Calculated properties

Measurements on unstrained BeTe (zincblende, F-43m) find a hole mobility of 20 cm²/(V s) (298 K). Calculations on zinc-blende beryllium telluride (uniaxially strained by +1% along [111]) with PBEsol on HSE06 bands + SOC yield an electron mobility at 300 K (mean over directions) of 427.6 cm²/(V s), an electron mobility at 300 K (along the stress) of 460.2 cm²/(V s), an electron mobility at 300 K (across the stress, on average) of 411.3 cm²/(V s), a hole mobility at 300 K (mean over directions) of 764.9 cm²/(V s), a hole mobility at 300 K (along the stress) of 388.8 cm²/(V s) and a hole mobility at 300 K (across the stress, on average) of 952.9 cm²/(V s).
In experiments on unstrained AlP (zincblende, F-43m), the electron mobility is 80 cm²/(V s) (300 K, high purity). Calculations on zinc-blende aluminium phosphide (F-43m, no. 216) (uniaxially strained by +1.6% along [001]) with PBEsol on HSE06 bands + SOC yield an electron mobility at 300 K (mean over directions) of 568.2 cm²/(V s), an electron mobility at 300 K (along the stress) of 715.6 cm²/(V s), an electron mobility at 300 K (across the stress, on average) of 494.5 cm²/(V s), a hole mobility at 300 K (mean over directions) of 134.5 cm²/(V s), a hole mobility at 300 K (along the stress) of 120.2 cm²/(V s) and a hole mobility at 300 K (across the stress, on average) of 141.7 cm²/(V s).
Experimentally, CdS (F-43m) has an electron mobility of 20 cm²/(V s) (sphalerite). Experimentally, CdS (hexagonal, P63mc) has a hole mobility of 50 cm²/(V s) (300 K, highest reported). With PBEsol on HSE06 bands + SOC, we obtain for zinc-blende CdS (F-43m) an electron mobility at 300 K (mean over directions) of 383.2 cm²/(V s) and a hole mobility at 300 K (mean over directions) of 30.19 cm²/(V s).
Calculations on MgZnSSe (Pmm2) (+0.8% biaxial strain in the (010) plane) with PBEsol on HSE06 bands + SOC yield an electron mobility at 300 K (mean over directions) of 338.1 cm²/(V s), an electron mobility at 300 K (in the strained plane, on average) of 352.9 cm²/(V s), an electron mobility at 300 K (normal to the strained plane) of 308.6 cm²/(V s), a hole mobility at 300 K (mean over directions) of 32.66 cm²/(V s), a hole mobility at 300 K (in the strained plane, on average) of 29.24 cm²/(V s) and a hole mobility at 300 K (normal to the strained plane) of 39.49 cm²/(V s).
As measured, GaAs (F-43m) at ambient pressure has a hole mobility of 400 cm²/(V s) (300 K, handbook's upper value for pure samples). As measured, GaAs (zinc blende, F-43m) at ambient pressure has an electron mobility of 0.85 m²/(V s) (298 K). Calculations on ZB gallium(III) arsenide (4 GPa) with PBEsol on HSE06 bands + SOC yield an electron mobility at 300 K (mean over directions) of 3861 cm²/(V s) and a hole mobility at 300 K (mean over directions) of 485.9 cm²/(V s).
Measurements on Ga0.5Al0.5N (alloy, P63mc) find an electron mobility of 74 cm²/(V s) (film, 4.4e+18 carriers per cm³, n-type, Si-In co-doped) and an electron mobility of 33.6 cm²/(V s) (film, doped, 1.4e+18 carriers per cm³, 295 K, Hall mobility, van der Pauw Hall effect). Measurements on Ga0.5Al0.5N (alloy, wurtzite, P63mc) find a hole mobility of 2.7 cm²/(V s) (film, 2.2e+17 carriers per cm³, p-type, Mg-doped, on AlN/sapphire template). With PBEsol on HSE06 bands + SOC, we obtain for ordered Ga0.5Al0.5N (P3m1, no. 156) an electron mobility at 300 K (mean over directions) of 1048 cm²/(V s), an electron mobility at 300 K (in the basal plane) of 1127 cm²/(V s), an electron mobility at 300 K (along c) of 889.5 cm²/(V s), a hole mobility at 300 K (mean over directions) of 40.48 cm²/(V s), a hole mobility at 300 K (in the basal plane) of 50.39 cm²/(V s) and a hole mobility at 300 K (along c) of 20.66 cm²/(V s).
Calculations on C2 Hf1 Si1 (P-4m2, no. 115) (+2% (001) biaxial strain) with PBEsol on HSE06 bands + SOC yield an electron mobility at 300 K (mean over directions) of 517.9 cm²/(V s), an electron mobility at 300 K (in the strained plane, on average) of 661.6 cm²/(V s), an electron mobility at 300 K (normal to the strained plane) of 230.6 cm²/(V s), a hole mobility at 300 K (mean over directions) of 251.8 cm²/(V s), a hole mobility at 300 K (in the strained plane, on average) of 165.1 cm²/(V s) and a hole mobility at 300 K (normal to the strained plane) of 425.1 cm²/(V s).
Experiment gives CdTe (F-43m) an electron mobility of 1000 cm²/(V s) (zincblende, 300 K) and a hole mobility of 100 cm²/(V s) (300 K, undoped). With PBEsol on HSE06 bands + SOC, we obtain for zinc-blende CdTe (F-43m) an electron mobility at 300 K (mean over directions) of 1292 cm²/(V s) and a hole mobility at 300 K (mean over directions) of 102.8 cm²/(V s).